DFT results

V5Se8 (C2/m) by r2SCAN+rVV10 -> largest atomic moment 1.86 μB, magnetisation 0.41 T, size of the spin polarisation at Fermi level 100 %, lead of parallel spins over the best other order 12 meV per magnetic atom
Mn8Si (Cmcm) by r2SCAN (remark: the magnetic order is undecided) -> largest atomic moment 3.67 μB, magnetisation 0.00 T, size of the spin polarisation at Fermi level 0.00 %
LaO6Pu2 (No. 71) by r2SCAN -> largest atomic moment 3.29 μB, magnetisation 0.00 T, size of the spin polarisation at Fermi level 0.00 %, lead of parallel spins over the best other order -7 meV per magnetic atom
Ca2FeH6Ni (No. 225) by r2SCAN -> largest atomic moment 0.65 μB, magnetisation 0.00 T
Co3HfSi2 (No. 12) by r2SCAN -> largest atomic moment 0.90 μB, magnetisation 0.00 T, size of the spin polarisation at Fermi level 0.00 %, lead of parallel spins over the best other order -7 meV per magnetic atom
In11Mo12O48V (No. 65) by r2SCAN+U (remark: the magnetic order is undecided) -> largest atomic moment 1.51 μB, magnetisation 0.19 T, lead of parallel spins over the best other order 0.0 meV per magnetic atom
GeMnO4 (No. 65) by HSE06 -> largest atomic moment 2.56 μB, magnetisation 0.00 T, lead of parallel spins over the best other order -4 meV per magnetic atom
β-cobalt monoaluminide by r2SCAN -> largest atomic moment 0.59 μB, magnetisation 0.00 T, size of the spin polarisation at Fermi level 0.00 %, lead of parallel spins over the best other order -21 meV per magnetic atom
BaOTi (No. 129) by r2SCAN (remark: the magnetic order is undecided) -> largest atomic moment 0.65 μB, magnetisation 0.31 T, size of the spin polarisation at Fermi level 21 %
In2PbTi3 (No. 51) by r2SCAN -> largest atomic moment 1.10 μB, magnetisation 0.00 T, size of the spin polarisation at Fermi level 0.00 %, lead of parallel spins over the best other order -43 meV per magnetic atom
Mn5Ge3 (P63/mcm) by r2SCAN+rVV10 -> largest atomic moment 3.42 μB, magnetisation 1.60 T, size of the spin polarisation at Fermi level 10 %, lead of parallel spins over the best other order 18 meV per magnetic atom; vs measured: ordered moment = 2.82 μB (hexagonal D8_8 (Mn5Si3 type), single crystal, for Mn, 2 K, isothermal dc magnetization), saturation magnetisation = 1.24 T
Mn3Ir4Ge (P-6m2) by r2SCAN -> largest atomic moment 3.62 μB, magnetisation 0.00 T, size of the spin polarisation at Fermi level 0.00 %, lead of parallel spins over the best other order -272 meV per magnetic atom